Calculated properties

TiNbPd$_8$ [P4/m, tetragonal] | r²SCAN | V/N: 15.1 Å^3/atom
CuSnSb$_2$ [I$\bar{4}$2d, tetragonal] | GGA-PBEsol | V/N: 29.0 Å^3/atom
KMnF4 [P21/c] | r²SCAN | V/N: 14.2 Å^3/atom; vs measured: volume 14.15 Å³/atom (293 K, diffraction)
YCr0.75P0.25O4 [I4122], random alloy | r2SCAN+U | V/N: 12.9 Å^3/atom
Na$_2$Zn(PO$_4$)(OH) [P2$_1$/c, monoclinic] | r²SCAN | V/N: 11.7 Å^3/atom; vs measured: volume 11.90 Å³/atom (298 K, diffraction)
CoPt$_4$ [I4/mmm, tetragonal], spins ferromagnetic | GGA-PBEsol | V/N: 14.2 Å^3/atom
Y$_4$CuAg$_3$ [P4/mmm, tetragonal] | r²SCAN | V/N: 23.1 Å^3/atom
Sr$_2$Ag$_7$ [R$\bar{3}$m, rhombohedral] | r²SCAN | V/N: 22.4 Å^3/atom